compound & symmetry & case & lab value & method & remark & result \\
\hline
Ni$_2$IrTe$_4$ & C2/m & - & - & r2SCAN & - & per-atom electron population of the occupied Te(5p) states 4.2; tellurium 5p band centre (filled states only, Fermi level at zero) -4.24 eV \\
ZnAl$_2$SeS$_3$ & P1 & - & - & r2SCAN & - & maximum phonon frequency 495 1/cm; maximum ω$_{LO}$(Γ) 495 1/cm; average phonon frequency 249 1/cm; θ$_D$ (from mean phonon frequency) 479 K; maximum phonon gap 46 1/cm; ZPE 46.4 meV/atom \\
CsPbSeF & R$\bar{3}$m & - & - & r²SCAN+rVV10 shifted to the HSE06 gap & - & calculated absorption onset relative to the band gap 0.37 eV; direct absorption edge (α = 10 μm⁻¹) 2.60 eV; direct-transition absorption coefficient α(589 nm) 0.00 per μm; maximum theoretical PV efficiency for a 0.5-micrometer-thick absorber (direct absorption only) 9.3 % \\
ScTe & P6$_3$/mmc & at 3 GPa & - & PBEsol & - & density of states within about 0.2 eV of the Fermi energy 0.515 states/eV per atom \\
ordered W$_{0.25}$Mo$_{0.75}$N & C2/m & -1% axial strain in the [001] direction & - & SevenNet-0 (machine-learned potential) & - & cell volume per atom 10.2 Å³ per atom \\
Cs2Fe(SO4)2·6H2O & P21/c & - & - & r²SCAN+U & - & net magnetization 0.13 μ_B/atom \\
sinoite (Si$_2$ON$_2$) & - & O-on-N antisite defect (ON) & - & r²SCAN with HSE06 band edges & further charges may be stable & emission linewidth at 300 K for hole capture by the -1 charge state 0.78 eV \\
Ca2Zn2I & P63/mmc & - & - & r²SCAN+rVV10 & - & mean interband ε″ (800–2500 nm) 13 \\
LiRhTeO$_6$ & P$\bar{3}$1c & - & - & HSE06 & - & calculated electronic band gap 0.31 eV \\
Zr2TiPd9 & P4/mmm & - & - & r2SCAN & - & cell volume per atom 15.6 Å³ per atom \\
ScRh6Ga5 & C2/m & Ge substituting for Ga (site 3 of 3), 1 in 15 & - & PET-OMat-S (machine-learned potential) & - & substitution energy 0.77 eV \\
Ba(NH$_3$)$_2$Br$_2$ & R$\bar{3}$m & - & - & r²SCAN+rVV10 & - & mean atoms-in-molecules (AIM) charge on Ba 1.60 e; mean atoms-in-molecules (AIM) charge on N -1.19 e; mean atoms-in-molecules (AIM) charge on H 0.39 e; mean atoms-in-molecules (AIM) charge on Br -0.78 e \\
LiUO2(BO3) & P21/c & at 300 K & - & r2SCAN & - & cubic anharmonic force as a percentage of the harmonic force at classical thermal displacements 15; Γ$_{4ph}$ as a percentage of Γ$_{total}$ for heat-carrying phonons 16; percentage of lattice thermal conductivity from wave-like tunnelling 9 \\
Zr2InN & P63/mmc & -0.75% uniaxial strain along [0001] & - & HSE06 & - & cell volume per atom 17.3 Å³ per atom \\
InGa$_2$NpCl$_6$ & R3 & - & - & r²SCAN+rVV10 & - & net magnetization 0.40 μ_B/atom \\
GdMgAg$_2$ & Fm$\bar{3}$m & - & - & r2SCAN & - & net magnetization 0.00 μ_B/atom \\
Y$_2$In$_5$Sn & Pbam & - & - & r2SCAN & - & mean Y Bader volume 17.3 Å³; mean In Bader volume 26.9 Å³; mean Sn Bader volume 29.9 Å³ \\
N$_2$H$_3$I$_3$ & P2$_1$/m & neutral H-site vacancy (VH) (site 1 of 2), periodic cell with 32 atoms & - & PBEsol+D3(BJ) & - & calculated gap between the highest occupied and lowest unoccupied levels 0.226 eV \\
SmZn$_{12}$ & I4/mmm & - & - & r2SCAN & - & plasma frequency 5.76 eV; rms electron group velocity at E$_F$ 10.6 ×10⁵ m/s; product of resistivity and mean free path 16.3 ×10⁻¹⁶ Ω m²; lowest plasma frequency ω$_p$ 5.05 eV; maximum Drude plasma frequency 6.97 eV; product of resistivity and electron mean free path along the most favourable axis 11.4 ×10⁻¹⁶ Ω m² \\
Ag2ZnF4 & Pbam & - & - & r2SCAN & - & m$_e$* along a 0.42 mₑ; electron effective mass along b 0.51 mₑ; m$_e$* along c 0.53 mₑ \\
VSi$_2$ & Cmcm & - & VSi2 (CrSi2 type, P6222): density 4.71 g/cm³ (X-ray) & r2SCAN & - & mass per unit volume 4.60 g/cc; atomisation energy per atom 4.94 eV atom⁻¹; DOS at the Fermi level 0.454 per eV per atom \\
Ba1 Ca2 Eu1 O1 Sb2 & I4mm, tetragonal & - & - & HSE06 & - & calculated electronic band gap 0.76 eV \\
rock salt LaSb & Fm$\bar{3}$m & - & formation enthalpy -261.1 kJ/mol, or -1.353 eV/atom (300 K, direct-reaction isoperibol calorimetry) & r²SCAN+rVV10 & - & ΔH$_f$ -1.52 eV atom⁻¹ \\
Rb4NaCe3S8 & R-3m & - & - & r²SCAN+rVV10 & - & per-atom electron population of the occupied Rb(4p) states 6.0; rubidium 4p band centre (filled states only, Fermi level at zero) -11.10 eV; per-atom electron population of the occupied Ce(5d) states 2.0; per-atom electron population of the occupied Ce(4f) states 1.0; cerium 4f band centre (filled states only, Fermi level at zero) -1.23 eV; per-atom electron population of the occupied S(3p) states 4.8 \\
CaScRh$_4$ & F$\bar{4}$3m & - & - & r2SCAN & - & mean Ca Bader volume 12.1 Å³; mean Sc Bader volume 11.6 Å³; mean Rh Bader volume 19.3 Å³ \\
Ba$_2$MgAlSi$_2$ & Ibam & - & - & r2SCAN & - & ΔH$_f$ -0.41 eV atom⁻¹ \\
YCu$_6$O$_8$ & Fm$\bar{3}$m & - & - & r2SCAN & - & optical dielectric constant (real part, 633 nm) 2.5; imaginary dielectric function ε$_2$(633 nm) 5.1 \\
Sr$_2$LaSnO & P4/mmm & - & - & SevenNet-0 (machine-learned potential) & - & ΔH$_f$ -1.56 eV atom⁻¹ \\
Zr$_6$MoIr$_5$ & Cmmm & - & - & r2SCAN & - & plasma frequency 4.83 eV; rms electron group velocity at E$_F$ 5.42 ×10⁵ m/s; product of resistivity and mean free path 11.8 ×10⁻¹⁶ Ω m²; lowest plasma frequency ω$_p$ 4.51 eV; maximum Drude plasma frequency 5.35 eV; product of resistivity and electron mean free path along the most favourable axis 9.63 ×10⁻¹⁶ Ω m² \\
AgPS & Pnma & - & - & r2SCAN & - & effective hole mass parallel to b 0.18 mₑ; c-axis hole effective mass 1.0 mₑ; hole mass along the a-axis 1.3 mₑ \\
Ti$_2$SiN$_4$ & P2$_1$/c & - & - & r2SCAN & - & net magnetization 0.00 μ_B/atom \\
NiAl$_2$S$_4$ & P4$_1$22 & - & - & r²SCAN shifted to the HSE06 gap & - & direct absorption edge (α = 1 μm⁻¹) 2.90 eV; calculated absorption onset relative to the band gap 0.22 eV; direct absorption edge (α = 10 μm⁻¹) 3.18 eV; direct-transition absorption coefficient α(589 nm) 0.00 per μm; maximum theoretical PV efficiency for a 0.5-micrometer-thick absorber (direct absorption only) 5.5 % \\